DFT results

With r2SCAN, we obtain for FeAu3Al6 (space group P3m1) a density of 8.17 g/cc, a formation energy ΔE$_{cp}$ relative to the most competing phases of 96 meV/atom, a cohesive energy of the solid of 3.99 eV/atom and an electronic DOS g(E$_F$) of 0.24 per eV per atom. Calculations on C54 Si$_2$Ti(001) surface (6.4 Å slab) with PET-MAD-S 1.6 (machine-learned potential) yield a specific surface energy of 1.97 J/m^2. Calculations on cubic tantalum nitride (Ta$_3$N$_4$) (space group Pm$\bar{3}$m) (temperature: 300) with PET-OMAD, anharmonic (SCPH) (on a structure that the potential relaxed and DFT didn't) yield a MLIP-based SCPH lowest static phonon frequency of the superlattice at 300 K of 69 cm-1, a lowest cell-doubling ω$_{static}$ (SCPH, 300 K, MLIP) of 69 cm-1, an anharmonicity measure σ^A at 300 K (SCPH, MLIP) of 0.20, a vibrational free energy at 300 K from SCPH with a machine-learned potential of 38.8 meV/atom and a SCPH stabilisation temperature with a machine-learned force field of 0.0 K. With r2SCAN, we obtain for hexagonal yttrium technetium boride (YTc$_3$B$_2$) (space group P6/mmm) a maximum on-site magnetic moment of 0.56 Bohr magnetons, a saturation magnetisation μ_0M_s of 0.00 T, an absolute DOS spin polarization at E$_F$ of 0.0 % and a magnetic energy difference ΔE = E$_{other}$ − E$_{FM}$ (lowest-energy other order) of -22 meV per magnetic atom. Calculations on 2H-NbSe$_2$ with r2SCAN+rVV10 (remark: the magnetic order is undecided) yield a magnetization M of 0.30 μB per atom. Calculations on the (010) face of thenardite (Na$_2$O$_4$S) (4.9 Å slab) with HSE03 yield a calculated minimum direct band gap of 5.864 eV. With PBEsol, we obtain for α-MoB2 (space group P6/mmm) (at 20 GPa) (remark: without LO-TO splitting) a highest Γ-point phonon frequency of 920 cm-1. Calculations on monoclinic HNaSe (space group Cc) with HSE06 yield a calculated minimum vertical gap between the valence and conduction bands of 3.70 eV. Calculations on orthorhombic calcium strontium titanium oxide (CaSrTi$_2$O$_6$) (space group Amm2) with r2SCAN yield a direction-averaged hole mass m$_h$ (harmonic mean) of 1.240 m0. With r2SCAN, we obtain for tetragonal barium actinium gallium oxide (BaAcGaO$_4$) (space group I4mm) a density of 8.02 g/cc, a formation energy ΔE$_{cp}$ relative to the most competing phases of 30 meV/atom and a cohesive energy of the solid of 5.74 eV/atom. Calculations on AlB2-type B$_2$Sc (1.5 GPa) with r2SCAN yield a lowest q = 0 optical phonon frequency ν$_{opt}$ (minus sign if imaginary) of 423.4 cm-1, a basal-plane ρ$_e$-ph at 300 K of 8.236 uOhm cm, a c-axis electron-phonon resistivity at 300 K of 9.192 uOhm cm, a λ of 0.317 and an electron mean free path λ (300 K) of 13.74 nm. Experiment gives B2Sc (P6/mmm) at ambient pressure a resistivity of 55 μΩ cm and a resistivity of 15 μΩ cm (295 K). With PBEsol, we obtain for cubic CuNiAl$_2$ intermetallic (space group Fm$\bar{3}$m) an elastic tensor component C$_{44}$ of 117.0 GPa, a ν$_H$ of 0.310, a v$_L$ (polycrystal) of 6.377 km s⁻¹, an isotropic aggregate V$_S$ of 3.347 km s⁻¹ and a Debye temperature (elastic) of 483.6 K. With PBEsol, we obtain for zinc blende BN (+2.4% [110] uniaxial strain, lateral dimensions fixed) a CBM effective mass of 0.38 m0. With r2SCAN, we obtain for orthorhombic O$_3$Si$_2$Te (space group Ima2) a ΔE$_f$ of -2.19 eV/atom. Calculations on Na5OsO6 (space group C2/m) with r2SCAN+rVV10 yield a density of 4.78 g/cc, a formation energy ΔE$_{cp}$ relative to the most competing phases of -124 meV/atom and a cohesive energy of the solid of 4.26 eV/atom. Calculations on orthorhombic CuHfKSe$_4$Zn (space group Ama2) with HSE06 yield a calculated minimum vertical gap between the valence and conduction bands of 2.82 eV.